Ag1 C1 Ca2 Ir1 in P4/mmm, tetragonal, Pb-for-Ag substitution (PbAg), 1 in 6
functional: HSE12
DOS near E_F (about ±0.4 eV): 0.265 states/eV per atom

La3 O12 Ru1 Sr3 Zn2 in Cm, monoclinic
functional: DFT (r2SCAN)
spacing between the uppermost valence band and the next one of like spin: 0.40 eV

RhSe2 in Pnma, (101) surface
functional: RPBE
remark: on (101), C next to Rh, H to Rh and Se
RPBE energy barrier for dissociative chemisorption of CH4(g): 1.52 eV
RPBE energy of the CH4 dissociation transition state relative to the gas-phase molecule and clean surface: 1.52 eV

La5 Pb1 Te4 in I4/m, tetragonal, (001) surface
functional: r2SCAN+rVV10
workfunction: 2.92 eV

Al1 La2 Mg1 O6 in R-3, rhombohedral
functional: DFT (r2SCAN)
average Bader volume of La: 17.2 Å3
average Bader volume of Mg: 4.2 Å3
average Bader volume of Al: 3.1 Å3
average Bader volume of O: 12.4 Å3

gray arsenic, two-dimensional (2D) nanosheet, 2 layers
functional: HSEsol
computed minimum direct band gap: 2.188 eV
experimental value: bulk As (Cmce): band gap 0.29 eV (quoted from a scanning tunnelling study)

O16 Pb7 Sr2 in R-3, rhombohedral
functional: DFT (r2SCAN)
⟨q_Bader⟩(Sr): 1.65 e
⟨q_Bader⟩(Pb): 2.15 e
⟨q_Bader⟩(O): -1.15 e

Fe6BGe2 in P-62m
functional: r2SCAN-L
computed VBM–CBM gap: 0.00 eV